DFT results

r²SCAN+rVV10 gives monoclinic SrSbBr (P2$_1$/m) a volume of 30.2 Å³ per atom.
r²SCAN-L gives tetragonal Al$_5$N$_4$Sb (I$\bar{4}$m2) a volume of 13.5 Å³ per atom.
DFT-r2SCAN gives orthorhombic MoO$_3$ (molybdenum trioxide) (Pnma) a volume of 13.8 Å³ per atom. In experiments on MoO3 (Pnma), the volume is 12.68 Å³/atom (293 K, diffraction).
r²SCAN+rVV10 predicts that C9H7N3OS (P-1) has a volume of 10.2 Å³ per atom. Experiment gives it a volume of 10.97 Å³/atom (298 K, diffraction).
DFT-r2SCAN gives orthorhombic Mg$_3$Sc$_2$La$_3$ (Immm) a volume of 29.6 Å³ per atom.
PET-MAD-S 1.6+D3(BJ) (machine-learned potential) gives Be2Zn3Te5 (R3m) a volume of 25.7 Å³ per atom.
r²SCAN+rVV10 predicts that monoclinic ThCaBr$_6$ (C2/m) has a volume of 35.3 Å³ per atom.
r²SCAN+U gives monoclinic NpIn$_2$Br$_6$ (P2$_1$/c) a volume of 36.7 Å³ per atom.
DFT-r2SCAN predicts that trigonal Sn$_2$Cu$_3$Sb$_2$ (P$\bar{3}$m1) has a volume of 20.5 Å³ per atom.
DFT-r2SCAN predicts that orthorhombic In$_2$AgCuAu$_8$ (Pmmm) (1 + 1 superlattice) has a volume of 17.7 Å³ per atom.
DFT-r2SCAN predicts that monoclinic NbTa$_2$Sc$_3$C$_6$ (C2/m) has a volume of 11.7 Å³ per atom.
DFT-r2SCAN predicts that orthorhombic RhNi$_2$Co (Ama2) has a volume of 11.6 Å³ per atom.